Calculated properties

According to r²SCAN+D3(BJ)-ATM, the point defect P_S in HgZnC4N4S4 in P1, #1 (substituted fraction x = 1/8) (remark: doubtful: the cell isn't fully relaxed) has an energy of substitution of 1.6 eV. At the r²SCAN+rVV10 level, a-Ge–As–S (28 at.% Ge, 36 at.% As and 36 at.% S) (remark: a learned potential made the glass; its conductivities tend to be high) shows a Cahill-Pohl lower limit to the thermal conductivity at 300 K of 0.41 W m-1 K-1, a high-temperature amorphous limit of thermal conductivity (Cahill–Pohl) of 0.42 W m-1 K-1, a longitudinal acoustic (LA) sound velocity vLA of 3.07 km s⁻¹ and a transverse acoustic velocity of 1.72 km s⁻¹. According to r²SCAN, MoAu5 in P-62m, #189 has a net magnetic moment μ of 0.2 Bohr magnetons per atom. According to r²SCAN, ZrW2 on 4H-SiC(000-1) has a γ_int of 0.72 J/m2. At the RS-DDH level, Zn4SSe3 in P3m1, #156 (-0.5% isotropic strain within the (0001) plane) shows a computed minimum direct band gap of 2.659 eV. According to r²SCAN+DMFT at 600 K with a fixed double counting, paramagnetic, from the conductivity under 0.5 eV, FeCo2Si6 in P-3m1 (double counting: fixed, kelvin: 600, wavelength: 555) has a DMFT plasma energy from the partial conductivity sum rule with a cutoff of 0.5 eV of 6.09 eV. According to r²SCAN, La7Ru2Ga2 in Imm2, #44 has an occupation n_4s per Ga atom of 1.2, an occupied Ga 4s band center relative to the Fermi level of -5.73 eV, an occupation n_4p per Ga atom of 2.2 and an occupied Ga 4p band center relative to the Fermi level of -1.09 eV. At the r²SCAN+rVV10 level, Y2SnAs in R-3m, #166 shows a ρλ along the worst axis of 79.6 ×10⁻¹⁶ Ω m². According to r²SCAN + SOC, Rb2SrBr4 in Pbam, #55 has a hole-band spin splitting of 0.00 meV, a k-linear spin-splitting coefficient of the valence band of 0.00 eV Å, a magnitude of the conduction-band spin splitting of 0.00 meV and a SOC-induced spin-splitting parameter α (conduction band) of 0.00 eV Å. According to r²SCAN + SOC, CdGaSbTe in R3m, #160 (remark: The undoped crystal's own electrons and holes change the coefficient by 10 μV/K or more up to 10¹⁸ per cm³ at 300 K, up to 10¹⁹ at 600 K and up to 10¹⁹ at 900 K, and the second set's often at heavier doping and lower temperature too. Those values, of which some even have their sign reversed, hang on the gap, and on giving electrons and holes the same relaxation time. r2SCAN usually makes a gap too narrow. HSE06 gives these bands a gap of 0.41 eV) has a Seebeck coefficient S of the undoped material at 300 K of -159 uV/K, a Seebeck coefficient S of the undoped material at 600 K of -116 uV/K and a Seebeck coefficient S of the undoped material at 900 K of -106 uV/K. At the r²SCAN level, D022 NbPd3 in I4/mmm (at 600 K) (remark: metallic, and in good metals electrons carry most of the heat; by r2SCAN, their part is 56 W/(m K) at 300 K; the lattice part leaves out scattering by electrons, so may be too high) shows an a-axis phonon thermal conductivity κph of 5.1 W m-1 K-1, a lattice thermal conductivity along the b axis of 5.1 W m-1 K-1 and a lattice thermal conductivity κl in the c direction of 4.2 W m-1 K-1. At the GGA-PBEsol level, Sn2Pb3Si3 in Cmm2 (+0.5% biaxial strain in the (001) plane) shows an electronic density of states near the Fermi level (within about 0.2 eV) of 0.179 states/eV per atom, an energy relative to the unstrained structure of 0.237 meV/atom and an average in-plane normal stress (+ tensile, − compressive) of 0.284 GPa. At the ensemble Monte Carlo (on r²SCAN's valleys corrected by HSE06) level, AgCdAlTe3 in C2221 (bands: hse06, direction: fastest, kelvin: 300, field: 20, length: 50) shows a maximum of the electron velocity–field curve of 1.50 10⁷ cm/s, an electric field to reach 90% of the maximum electron drift velocity of 12 kV/cm, an electric field at peak electron drift velocity of 16 kV/cm, a drop in electron drift velocity from its peak to its value at twice the peak field of 36 %, an electron drift velocity at 20 kV/cm of 1.383 10⁷ cm/s and an ensemble-averaged electron energy at a field strength of 20 kV/cm of 0.363 eV. At the r²SCAN+U level, Cs2KMoF6 in Fm-3m shows a Mo local moment of 1.74 Bohr magnetons and a F local moment of 0.03 Bohr magnetons. According to r²SCAN+U shifted to the HSE06 gap, FeIn(BO3)2 in R-3, #148 has a direct-transition absorption onset at α = 1 × 10⁴ cm⁻¹ of 3.80 eV, a computed absorption onset energy minus bandgap of 0.08 eV, a direct-transition absorption onset at α = 10 × 10⁴ cm⁻¹ of 4.10 eV, a coefficient of direct absorption for 589 nm light of 0.00 per μm and a theoretical maximum power conversion efficiency of a 0.5 μm thick solar cell from direct absorption of 0.3 %. At the r²SCAN+SOC level, the point defect Cd_Zn[0] (site 2 of 3) in CdZn3Te4 in P1, #1 (32-atom supercell, elemental reference states) (remark: doubtful: it includes the strain energy of another functional's geometry) shows a defect formation enthalpy ΔHf of 0.0 eV. According to HSE06, C18H20CoN4O6 in P-1 has a computed electronic band gap of 4.2 eV. At the r²SCAN+rVV10 level, a self-trapped hole polaron in Ag3NbS4 in P-43m, #215 (remark: no self-trapped carrier was found) shows a polaron binding energy of 0.00 eV. According to r²SCAN+rVV10 with HSE06 band edges, Fddd TiGe2(010) on Pnma PbCl2(001) (remark: this method failed a lab check: a barrier's change between two metals on one substrate) has a p-type SBH of 3.53 eV. At the r²SCAN level, Rb2RuAs2 in Fd-3m shows a net magnetic moment μ of 0.3 Bohr magnetons per atom. According to rVV10, a sheet of Ti2Pt3Se10 in C2/m (2 layers) has a cleaving energy of 0.5 J/m2. At the GGA-PBEsol level, the (001) surface of TaMoN in P4/nmm shows a surface energy per unit area of 1.5 J/m2. At the r²SCAN level, Ag2AlGaS4 in I-4 shows a directional harmonic mean hole mass ⟨1/mh*⟩⁻¹ of 0.758 m_e, a maximum phonon frequency at Γ (simulation cell) of 433.2 cm⁻¹ and an enthalpy of mixing ΔH_mix from the I-42d end members AgGaS2 and AgAlS2 of 1.268 meV/atom. At the GGA-PBEsol level, CoNb8N9 in P-6m2, #187 shows a modulus of rigidity (G) of 165 GPa and a Young's modulus of elasticity of 419 GPa. At the LC-ωPBE level, Cu2CdGeS3Se in Cm shows a Hill-averaged shear modulus GH of 32.12 GPa, an isotropic Young's modulus in the Voigt–Reuss–Hill (VRH) scheme of 85.16 GPa, a maximum phonon frequency at Γ (simulation cell) of 424.2 cm⁻¹, a ν (Hill average) of 0.326, a longitudinal sound velocity vl (polycrystalline) of 4.960 km s⁻¹ and a transverse elastic wave velocity in the polycrystal of 2.521 km s⁻¹. According to r²SCAN+rVV10, C10H9BrRu in P21/m has a volume of 10 A^3/atom. Experiment gives C10H9BrRu (P21/m) a volume of 10.49 Å³/atom (100 K, diffraction). According to r²SCAN+rVV10, C9H12O4 in P-1, #2 has a computed direct gap Eg^dir of 3.77 eV. According to r²SCAN+rVV10 shifted to the HSE06 gap, CmBr2Cl in Pm, #6 has a n(0) of 2.03, an ion-clamped dielectric constant of 4.12, a n at 589 nm of 2.08, a double refraction at long wavelengths of 0.058, a birefringence at 589 nm of 0.064 and an Abbe number Vd of 31. According to r²SCAN+rVV10, KLiInCl5 in C2/c, #15 has an E_hull of 24 meV/atom, an E_coh per atom of 3.30 eV per atom and a density ρ of 2.69 g/cm^3. At the r²SCAN level, ScC in Pnma, #62 shows a r2SCAN resistivity of a square wire of width 8 nm at 300 K, including any spin-orbit correction of 109.5 μΩ-cm, a r2SCAN Drude scattering time τ of electrons at 300 K, including any SOC correction of 11.2 fs, a ρph(77 K) from Ziman's resistivity formula of 7.27 μΩ-cm, a r2SCAN plasma energy including any spin-orbit correction of 1.85 eV, a (1/ρ)(dρ/dT) of the phonon-limited resistivity at 300 K in r2SCAN with any SOC correction of 0.461 % per K and a ratio of worst-direction to best-direction resistivity in r2SCAN, after any SOC correction of 2.43. According to r²SCAN + SOC, CB electrons in Zn2SiS4 in I-42m, #121 has a peak τ-scaled power factor σS²/τ at 300 K of 12 ×10¹⁰ W/(m K² s), a peak τ-scaled power factor σS²/τ at 600 K of 36 ×10¹⁰ W/(m K² s) and a peak τ-scaled power factor σS²/τ at 900 K of 63 ×10¹⁰ W/(m K² s). At the HSE06 level, SnF4 in P2_1/c, #14 shows a computed direct gap Eg^dir of 5.98 eV, a computed energy gap including spin-orbit interaction of 5.90 eV and a computed direct gap Eg,dir with spin-orbit coupling included of 5.99 eV.